Formula; Symmetry; Case; Theory; Remark; Computed band gap [eV]; measured
Zr3Te4; C2/m; -; DFT-HSE06; -; 0.0; -
SnTaV3O12; R3c; -; DFT-r2SCAN; -; 3.0; -
KPdF5; C2/c; -; DFT-HSE06; -; 2.7; -
NaMnO4; P21/c; -; DFT-HSE06; -; 3.2; -
TaFeNi2; P4/mmm; -; DFT-r2SCAN; -; 0.0; -
Sc4TeSe3; Pmmm; -; DFT-HSE06; -; 0.0; -
gallium(III) arsenide; -; start: r²SCAN; GW (G0W0 from r2SCAN); -; 1.5; band gap 1.43 eV (zincblende)
half-Heusler HfPtGe; -; (111) plane strained biaxially by +1.6%; B3PW91; -; 1.9; -
Bi12SnO20; I23; -; GW (G0W0 from HSE06); -; 4.0; band gap 2.86 eV (powder, 295 K, diffuse reflectance)
Pb6S2SeTe3 (010); C2/m; 6.6 Å thick film; HISS; -; 0.3; -
LiAuS; Cmcm; -; DFT-HSE06; -; 2.0; -
ScAl3N4; P3m1; -1% biaxial strain in the (0001) plane; DFT-HSE06; -; 4.2; -
C3H3LiMnO6; P213; -; DFT-HSE06; -; 4.9; -
Na2Cu2S3; C2/m; -; DFT-HSE06; -; 0.0; -
Sb2STe2; P2/m; ε_[010] = -2%, uniaxial; rev-vdW-DF2; doubtful: the gap is so narrow that the bands may be crossed or inverted; 0.1; -
FePd8Ag2; C2/m; -; DFT-r2SCAN; -; 0.0; -